Calculated properties

BeAgSrF$_5$ [No. 63] by r²SCAN shifted to the HSE06 gap => n$_∞$ 1.46, high-frequency relative permittivity 2.14, refractive index at a wavelength of 589 nm 1.47, Δn(λ → ∞) 0.008, optical anisotropy Δn (589 nm) 0.008, Abbe number (ν$_d$) 72
Fe$_9$Ta$_2$La [No. 166] by r²SCAN => volume 14.3 Å³/atom
RhNaTeO$_6$ [No. 163] by r²SCAN => Curie point 106 K, T$_{MF}$ 220 K, Curie–Weiss θ 220 K, total magnon bandwidth W$_{mag}$ 91 meV, magnon stiffness constant D 69 meV Å², exchange stiffness coefficient 0.47 pJ/m
MgCr$_3$O$_{13}$P$_3$ [No. 11] by r²SCAN+U shifted to the HSE06 gap => n$_∞$ 1.77, high-frequency relative permittivity 3.15, refractive index at a wavelength of 589 nm 1.80, Δn(λ → ∞) 0.043, optical anisotropy Δn (589 nm) 0.047, Abbe number (ν$_d$) 37
RhScSr$_3$O$_6$ [No. 167] by r²SCAN => highest phonon frequency ω$_{max}$ 639 cm^-1, highest Γ-point LO phonon wavenumber 639 cm^-1, average phonon frequency 308 cm^-1, Debye temperature from the first moment of the phonon density of states 590 K, widest phononic band gap 11 cm^-1, zero-point energy 57.2 meV per atom
Ga$_2$AsP(112) [zincblende (110)] covered by BiAlO$_3$(11$\bar{2}$0) by r²SCAN+rVV10 with HSE06 band edges => valence band offset E$_v$(BiAlO$_3$) − E$_v$(Ga$_2$AsP) -2.36 eV
Zr$_6$Se$_3$S [No. 38] by HSE06+D3(BJ) => ΔH$_f$ -1.36 eV atom⁻¹
RhSbSe [No. 31] by r²SCAN => 4p-projected electron count per Se site in the occupied bands 4.4, occupied Se 4p band centre relative to E$_F$ -3.96 eV
Sr$_2$Sb$_2$S$_5$ [No. 14] by r²SCAN+rVV10 => energy above the convex hull 2 meV per atom, cohesion energy 4.07 eV atom⁻¹, volumetric mass density 3.82 g/cm3, formation energy per atom including spin-orbit coupling -1.306 eV atom⁻¹
Ta$_2$N(10$\bar{1}$0) on HfMo$_2$(110), coincidence cell 2 by r²SCAN+rVV10 => ideal work of separation (W$_{sep}$) 4.59 J/m², minimum interfacial distance 2.06 Å, ΔΦ (Ta$_2$N relative to HfMo$_2$) 0.146 eV
Sn$_2$CuNi$_2$Sc$_2$Li(01$\bar{1}$2) surface [No. 160], without spin polarization by r²SCAN => surface energy per unit area 1.43 J/m²
Au$_3$Ca$_2$Sr(110) surface [No. 123], d$_{slab}$ = 7.7 Å by HSE => workfunction 2.68 eV
Na(110) on InSe(0001) (P6$_3$/mmc) by r²SCAN+rVV10 with HSE06 band edges (remark: this method failed a lab check: a barrier's change between two metals on one substrate) => n-SBH -0.40 eV, p-SBH 1.52 eV
Pt$_6$FeSc [No. 123] by r²SCAN => Fe spin moment magnitude (with SOC) 3.62 μ_B, total spin moment (SOC included) 5.05 μB per formula unit
open-framework Si (Si24) [Cmcm], +1.6% uniaxial strain along [010], other dimensions held by r²SCAN => lowest Γ-point phonon frequency excluding acoustic modes (imaginary reported as negative) 61.05 cm^-1
AlIrFeTi [No. 216] by GGA-PBEsol (remark: doubtful: the gap is so narrow that the bands may be inverted) => CBM effective mass 0.34 m₀
BaPaZnP3 [P21/m] by r²SCAN+rVV10 => energy above the convex hull 29 meV per atom, cohesion energy 4.66 eV atom⁻¹, volumetric mass density 5.65 g/cm3, formation energy per atom including spin-orbit coupling -1.098 eV atom⁻¹
spinel ZnFe2O4 [Fd-3m] by GGA-PBE => polycrystalline shear modulus G 57.5 GPa, E (polycrystalline average) 153 GPa, effective isotropic Poisson ratio 0.334, elastic stiffness constant C$_{11}$ 206 GPa, elastic stiffness constant C$_{12}$ 129 GPa, elastic stiffness constant C$_{13}$ 129 GPa [experiment: shear modulus 62.5 GPa (single crystal, Hill average of ultrasonic elastic constants of Watanabe et al.), C11 233.8 GPa (single crystal, 0 K, ultrasound velocity), C12 148.4 GPa (ultrasonic phase comparison)]
Sc$_4$SbS$_4$ [No. 87] by HISS+SOC => calculated band gap 0.00 eV
Fd-3m LaRu2(111) on I41/amd SrCu2O2(100) by r²SCAN+rVV10 with HSE06 band edges (remark: this method failed a lab check: a barrier's change between two metals on one substrate) => n-SBH 0.91 eV, p-SBH 2.19 eV
Ir$_3$Cu$_3$S$_8$ [No. 166] by r²SCAN => 3d-projected electron count per Cu site in the occupied bands 9.5, occupied Cu 3d band centre relative to E$_F$ -2.77 eV, 5d-projected electron count per Ir site in the occupied bands 7.5, occupied Ir 5d band centre relative to E$_F$ -3.08 eV, 3p-projected electron count per S site in the occupied bands 4.5, occupied S 3p band centre relative to E$_F$ -4.12 eV
orthorhombic MoGe$_2$, electrons by r²SCAN + spin-orbit coupling (remark: The undoped crystal's own electrons and holes change the coefficient by 10 μV/K or more up to 10²⁰ per cm³ at 300 K, up to 10²⁰ at 600 K and up to 10²¹ at 900 K, and the second set's often at heavier doping and lower temperature too. Those values, of which some even have their sign reversed, hang on the overlap, and on giving electrons and holes the same relaxation time) => Seebeck coefficient (1e+18 cm⁻³ doping, 600 K) 1 uV/K, Seebeck coefficient (1e+21 cm⁻³ doping, 600 K) -44 uV/K
In$_5$Sr [No. 191] by LDA => electronic density of states near the Fermi level (within about 0.2 eV) 0.468 states/eV per atom
WCs$_3$F$_8$ [No. 121] by r²SCAN+U => ⟨q$_{Bader}$⟩(Cs) 0.93 e, ⟨q$_{Bader}$⟩(W) 3.17 e, ⟨q$_{Bader}$⟩(F) -0.75 e